First-principles data

Formula; Space group; Case; Method; Remark; Result; measured
Ni3Te2; R32; -; r2SCAN; -; "absorption of a small sphere in water (400 to 700 nm) 27 μm²/μm³; absorption of a small sphere in water (700 to 1350 nm) 4.7 μm²/μm³"; -
C5H5AgO4; C2/c; -; r²SCAN+rVV10; -; "electrons per atom (filled shells, O 2p) 4.6; band centre from the valence band top (filled shells, O 2p) -4.76 eV"; -
Ta-terminated tungsten carbide-type TaN(10−12)/In(101) interface; -; -; r²SCAN+rVV10; -; "work of separation 2.77 J/m²; work of adhesion (at most twice the metal's surface energy) 1.03 J/m²; contact angle 0 degrees; spacing 2.08 Å"; -
Ruddlesden–Popper O10Sr4Ti3; -; -; r2SCAN; doubtful: two programs disagree under PBEsol; lowest optical phonon at the zone centre (negative if imaginary) 37.51 cm⁻¹; -
CoMgSb; F-43m; -; PBEsol; -; calculated band gap 0.00 eV; -
SrBr2·6H2O; P321; -; r²SCAN and r²SCAN+rVV10; signs depend on the cell's orientation; "ions' part of the Pockels coefficient (r11) -0.58 pm/V; ions' part of the Pockels coefficient (r41) -0.64 pm/V"; -
As2BiY4; Cmcm; -; r²SCAN+rVV10; -; "field gradient Vzz (Bi) -26.6 ×10²¹ V/m²; field gradient's asymmetry (Bi) 0.79; quadrupole coupling size (Bi) 272 MHz; highest NQR line (Bi) 42.9 MHz; field gradient Vzz (As) -1.70 ×10²¹ V/m²; field gradient's asymmetry (As) 0.21"; -
Fr2AgBiI6; Fm-3m; -; r²SCAN+rVV10; -; "energy above hull 11 meV/atom; density 5.80 g/cm³; formation energy with spin-orbit coupling -0.948 eV/atom"; -
DyS2Tl; R-3m; -; r²SCAN+rVV10; -; "vibrational free energy (50 K) 26 meV/atom; vibrational free energy (100 K) 19 meV/atom; vibrational free energy (200 K) -6 meV/atom; vibrational free energy (298 K) -43 meV/atom; vibrational free energy (600 K) -198 meV/atom; vibrational free energy (1000 K) -463 meV/atom"; -
zinc-blende GaAs; F-43m; C on As's site next to a vacancy of As; r2SCAN; -; "transition level above valence band (+2/0) 0.05 eV; transition level above valence band (0/-2) 0.89 eV"; -
BBaO4Y; P2_1/m; -; r2SCAN; -; formation energy -3.27 eV/atom; -
S2SeTe2Zn5; Cm; -1% biaxial strain parallel to (001); Stillinger-Weber (force field); without LO-TO splitting; highest zone-center phonon frequency 436 cm-1; -
Cl2Co2O5Sr3; Imm2; -; r²SCAN+U; -; "electrons per atom (filled shells, Co 3d) 6.8; band centre from the valence band top (filled shells, Co 3d) -4.65 eV; electrons per atom (filled shells, O 2p) 5.2; band centre from the valence band top (filled shells, O 2p) -2.34 eV; electrons per atom (filled shells, Cl 3p) 5.7; band centre from the valence band top (filled shells, Cl 3p) -2.98 eV"; -
AgMnO2; Cmcm; -; r²SCAN+U; -; "largest spin moment within a sphere 3.35 μB; best other order less best altermagnet -7.9 meV per magnetic atom"; -
Li3FeIn2O6; C2/m; -; HSE06; -; calculated least direct gap 3.70 eV; -
ordered Ga1.5Al0.5O3; R-3; F-for-O substitution (FO), Wyckoff site 18f, x = 0.01, y = 0.7, z = 0.12; r²SCAN with HSE06 band edges; -; "transition level above valence band (+1/0) 5.25 eV; transition level below conduction band (+1/0) 0.02 eV"; -
CrI6KRb2; R-3; -; r²SCAN+U+rVV10; -; "effective density of valence states at 300 K 6.1e+19 per cm³; distance to the next valence band of its spin 0.02 eV; distance to the valence top of the other spin 0.07 eV"; -
Ruddlesden-Popper Sr2TiO4; I4/mmm; -; r2SCAN; no self-trapped carrier was found; electron self-trapping energy 0.00 eV; -
MgO4TiZn; Cm; -; HSE06+BSE; -; "binding energy of the lowest direct exciton 0.864 eV; energy of the lowest bright exciton 3.493 eV; reflectance at 589 nm 13.64 %; refractive index at 589 nm 2.171"; -
Ag3As (silver arsenide); I4/mmm; -; r2SCAN; -; states at the Fermi level 0.26 per eV per atom; -
Bi3In4Pb; I4/mcm; -; r²SCAN+rVV10; -; "permittivity at 633 nm (ε1) -33; permittivity at 633 nm (ε2) 31"; -
L12 Ni3Pt; Pm-3m; -2% biaxial strain parallel to (110); SCAN; -; net magnetic moment 0.72 μB/atom; unstrained Ni3Pt (Cu3Au type, Pm-3m): saturation moment per atom 0.415 μB (0 K, ordered state)
B2Ce3N3Ni2; I4/mmm; -1% biaxial strain parallel to (001); r2SCAN; -; volume 12.6 Å³/atom; unstrained B2Ce3N3Ni2 (I4/mmm): volume 13.01 Å³/atom (diffraction)
Ag3NbS2Te2; Cmm2; -; r²SCAN+rVV10; without LO-TO splitting; highest zone-center phonon frequency 390 cm-1; -